First-principles data

compound	space group	system	theory	remark	theoretical bandgap [eV]	experiment
lead sulfide (PbS)	#194	-	SCAN	-	1.6	PbS (Fm-3m): band gap 0.41 eV (bulk)
PbSbF<sub>5</sub>	#38	-	PBE0	-	6.5	-
erbium cobalt oxide (ErCoO<sub>3</sub>)	#62	-	HSE06	4f levels left out	3.2	-
magnesium beryllium arsenide (MgBe<sub>2</sub>As<sub>2</sub>)	#164	-	PBEsol+D3	-	0.4	-
Cs2Pd3S4	Fmmm	-	HSE06	-	2.4	-
La3Pt2Sn3	Cmcm	-	PBE	-	0.0	-
SbTeO<sub>5</sub>F	#74	-	r2SCAN	-	1.3	-
defect chalcopyrite CdGa<sub>2</sub>Te<sub>4</sub>	-	-	PBEsol	-	1.1	-
Li<sub>3</sub>Ge<sub>2</sub>Cl<sub>7</sub>	#1	-	PBEsol	-	3.4	-
wurtzite CdO(10-10) surface	#186	thickness t = 6.2 Å	PBE	-	0.7	bulk CdO (Fm-3m): band gap 0.8 eV
fluorite-type CoSi<sub>2</sub>	#225	-	PBE	-	0.0	-
Ac3GaO6	Cmc21	start: r²SCAN	GW (G0W0@r2SCAN)	-	5.4	-
cesium yttrium telluride (CsY<sub>2</sub>Te<sub>3</sub>)	#194	-	PBE	-	0.0	-
zirconium chloride (ZrCl<sub>3</sub>)	#59	-	PBE0	-	2.1	-
orthorhombic CdHgBaSb2	No. 62	-	r2SCAN	-	0.0	-
B<sub>3</sub>N<sub>2</sub>P	#119	biaxially strained by +2% in the (100) plane	GLLB-SC	-	1.5	-
rubidium gold iodide (RbAuI<sub>2</sub>)	#205	-	HSE06	-	4.3	-
CaCdSiS4	I-4	-	HSE06	-	4.2	-
magnesium iridium hydride (Mg<sub>2</sub>IrH<sub>3</sub>)	#123	-	r2SCAN	-	0.0	-
yttrium gallium sulfide (YGaS<sub>2</sub>)	#166	-	HSE06	-	1.4	-
indium aluminum oxide (InAl<sub>3</sub>O<sub>6</sub>)	#146	-	r2SCAN	-	4.5	-
cubic double perovskite Ba<sub>2</sub>ZnUO<sub>6</sub>	-	-	HSE06	-	3.6	-
pyrite-type OsSe<sub>2</sub>	-	-	HSE06+D3	-	0.7	-
yttrium tin boride (Y<sub>3</sub>SnB)	#221	-	r2SCAN+rVV10	-	0.0	-
AlBNP	P3m1	at 4 GPa	HSE06	-	2.0	-
Ge3C	P3m1	-2.4% uniaxial strain along [11-20], other dimensions held	LDA	-	0.0	-
cesium rhenium chloride (CsReCl<sub>4</sub>)	#140	-	HSE06	-	3.4	-
Y2ScAlO6	P4/mmm	at 10 GPa	PBE	-	2.5	-
3C-SiC	-	ε_[110] = +1.6%, uniaxial	rSCAN	-	1.6	unstrained SiC (β (cubic, 3C), F-43m): band gap 2.3 eV
YSeH	P-6m2	-	AM05	-	1.4	-
Pb3S2Se	I4/mmm	+1% uniaxial strain along [001]	GLLB-SC	-	1.1	-
lithium strontium magnesium phosphide (Li<sub>2</sub>SrMg<sub>2</sub>P)	#63	-	r2SCAN	-	0.0	-